r2SCAN+rVV10 run on Tl2HgSb2Te5 (R3m) finished: atomic volume = 34.2 Å³/atom
DFT (r2SCAN) run on orthorhombic N3NaSi2 (Cmc21) finished: atomic volume = 10.5 Å³/atom; vs experimental value: volume = 10.59 Å³/atom (293 K, diffraction)
r2SCAN+rVV10 run on defect chalcopyrite CdAl2Se4 (I-4) finished: atomic volume = 25.5 Å³/atom; vs experimental value: volume = 25.20 Å³/atom (diffraction)
DFT (r2SCAN) run on cubic CrMg3S4 (Pm-3m) finished: atomic volume = 17.3 Å³/atom
DFT-PBEsol run on rhombohedral Al (R-3m) finished: atomic volume = 23.2 Å³/atom; vs experimental value: Al (Fm-3m): volume = 16.41 Å³/atom (diffraction)
DFT (r2SCAN) run on monoclinic Co3Na5O8 (C2/m) finished: atomic volume = 9.7 Å³/atom
r2SCAN+rVV10 run on rhombohedral Cl6Na2Pd (R-3) finished: atomic volume = 22.8 Å³/atom
PW91 run on trigonal Cd2MgSe3 (P3m1) finished: atomic volume = 28.5 Å³/atom
DFT-PBE run on cubic AgSr (Pm-3m) finished: atomic volume = 30.5 Å³/atom; vs experimental value: AgSr (Pnma): volume = 31.59 Å³/atom (diffraction)
DFT (r2SCAN) run on LiMoO3 (P21/c) finished: atomic volume = 10.5 Å³/atom
DFT (r2SCAN) run on tetragonal HNaPd (P4/mmm) finished: atomic volume = 13.8 Å³/atom
PET-MAD-S 1.6 (machine-learned potential) run on trigonal Mg3Sb2, under an applied pressure of 1 GPa finished: atomic volume = 25.5 Å³/atom; vs experimental value: Mg3Sb2 (P-3m1) at ambient pressure: volume = 26.18 Å³/atom (diffraction)
DFT-PBE run on rocksalt BrNa (Fm-3m) finished: atomic volume = 27.6 Å³/atom; vs experimental value: volume = 26.65 Å³/atom (305 K, diffraction)
DFT-PBEsol run on trigonal Hf2N3Ti (P-3m1) finished: atomic volume = 10.7 Å³/atom
PET-OMAD-S (machine-learned potential) run on cubic BaCl8Sr3 (Pm-3m) finished: atomic volume = 28.5 Å³/atom
r2SCAN+rVV10 run on rhombohedral I3NaSn (R3c) finished: atomic volume = 39.0 Å³/atom